DFT results

Formula, Symmetry, System, Method, Remark, Result, expt.
CsCl-type HgMn, -, -, r²SCAN, -, volumetric mass density 11.62 g/cc; E_coh 1.80 eV/atom; DOS at EF 0.458 per eV per atom, -
ZrAu2Zn, Fm-3m, -, GGA-PBE, -, volume per atom 18.2 A^3/atom, -
rock-salt PbSe, Fm-3m, -, LDA, -, bulk modulus K 59 GPa, "bulk modulus = 47.7 GPa (cubic, from single-crystal elastic constants)"
ZrTiNb8, R3m, -, r²SCAN, -, volume per atom 18.4 A^3/atom, -
cubic strontium cobaltate, -, "-3% (001) biaxial strain, out-of-plane dimension fixed", GGA-PBEsol, -, calculated band gap 0.00 eV, -
hcp hafnium metal, "P63/mmc, hexagonal", 3 GPa, GGA-PBE, -, minimum optical phonon frequency ω_min at the Γ point (imaginary modes negative) 83.07 cm^-1, -
ordered W0.5Mo0.5S2, "P-6m2, hexagonal", +1.5% axial strain in the [0001] direction, GFN1-xTB (tight binding), doubtful: it relaxed to a cell whose proportions differ from the given one's by over 8%, calculated lowest direct bandgap 1.080 eV, "unstrained W0.5Mo0.5S2 (alloy, P63/mmc): smallest direct gap = 1.92 eV (80 K, reflectance)"
ordered Zr0.25Ti0.75N, "Cmmm, orthorhombic", -, LDA, -, calculated band gap 0.00 eV, -
Pt3Zr2Si, "R-3m, rhombohedral", -, r²SCAN, -, volumetric mass density 13.19 g/cc; energy relative to competing phases 195 meV/atom; E_coh 6.52 eV/atom; DOS at EF 0.65 per eV per atom, -
ScYH4Cl2, "Pm, monoclinic", -, r2SCAN+rVV10, -, volume per atom 13.1 A^3/atom, -
hexagonal close-packed rhenium, -, -, LDA, -, electronic density of states near the Fermi level (within about 0.2 eV) 0.840 states/eV per atom; mean Fermi speed 5.694 10⁵ m/s; orientationally averaged unscreened plasma frequency 7.945 eV; intraband plasma frequency ωp (E ∥ ab) 7.323 eV; free-carrier plasma energy in the c direction 9.061 eV; direction-averaged ρλ 5.658 10⁻¹⁶ Ω m², -
ordered ZnSe0.5Te0.5, "P-4m2, tetragonal", +3% axial strain in the [001] direction, GGA-PBEsol, -, "minimum optical phonon frequency ω_min at the Γ point (imaginary modes negative) 61.61 cm^-1; κl,avg (300 K) 11.78 W/(m·K); in-plane (⊥ c) lattice thermal conductivity at room temperature 11.86 W/(m·K); lattice thermal conductivity parallel to c (300 K) 11.61 W/(m·K); mean phonon thermal conductivity κph at room temperature, excluding phonon-isotope scattering 12.23 W/(m·K)", -
calcium pernitride, "C2/c, monoclinic", -, "r2SCAN+rVV10, for the best-conducting or the mean polarisation", -, Epl of the lowest plasmon mode (best-conducting or average polarization) 3.80 eV, -
SrHg3, P63/mmc, -, linear response in PBEsol, -, electron-phonon coupling constant λ 1.07, -
ZnCu2Br4, "P-42m, tetragonal", -, HSE06, -, calculated minimum direct band gap 2.79 eV, -
BiMn2Sr2As3, "Pm, monoclinic", -, r²SCAN, -, volumetric mass density 5.95 g/cc; energy relative to competing phases 21 meV/atom; E_coh 3.50 eV/atom, -
CLYC (caesium lithium yttrium chloride), -, -, r2SCAN+rVV10, -, volumetric mass density 3.40 g/cc; energy relative to competing phases -28 meV/atom; E_coh 4.08 eV/atom, density = 3.31 g/cm³
AlPbLiF6, "P6322, hexagonal", -, r²SCAN, -, volumetric mass density 5.05 g/cc; energy relative to competing phases 3 meV/atom; E_coh 4.77 eV/atom, -
Lu2ZrO8Se, "I-4, tetragonal", -, r²SCAN, -, calculated minimum direct band gap 3.46 eV, -
calcium carbodiimide, "R-3m, rhombohedral", 4 GPa, GGA-PBE, -, CBM effective mass 0.61 m0, -
NbWMo, Fmm2, "(010) surface, 4.5 Å film", GGA-PBE, -, WF 4.68 eV, -
elemental barium, "I4/mmm, tetragonal", -, r²SCAN, -, ρ(300 K) 24.7 μΩ cm, Ba (Im-3m): resistivity = 34.3 μΩ cm (300 K)
K2PtCl6-type rubidium hexachlorohafnate, -, -, r2SCAN+rVV10, -, calculated band gap 4.48 eV, -
Al3GaAs4, P-43m, -, GGA-PBEsol, -, bulk modulus K 71 GPa, -
PbSiPAs, "R3m, rhombohedral", -, rev-vdW-DF2, doubtful, electronic density of states near the Fermi level (within about 0.2 eV) 0.296 states/eV per atom, -
yttrium oxide nitrate, "Pmmn, orthorhombic", -, r2SCAN+D4, -, calculated band gap 3.09 eV, -
MgGeO2, R-3m, -, GGA-PBEsol, -, ΘD (elastic) 543.3 K, -
Ta2VC2, R-3m, -, r²SCAN, -, volume per atom 11.9 A^3/atom, -
cooperite (platinous sulfide), -, "+1% strain along the [001] axis, no transverse cell relaxation", GFN1-xTB (tight binding), doubtful: it relaxed to a cell whose proportions differ from the given one's by over 8%, E(ε) − E(0) 1.442 meV/atom; uniaxial stress σ (positive in tension) 2.415 GPa, -
TiMgO2, "P63/mmc, hexagonal", -, r²SCAN, -, volume per atom 9.3 A^3/atom, -
RbBa4Au5, Cmcm, -, GGA-PBE, -, formation energy per atom -0.66 eV/atom, -
ScGaSi2O7, C2, on the lattice of ScInSi2O7, GGA-PBE, -, CBM effective mass 0.55 m0, -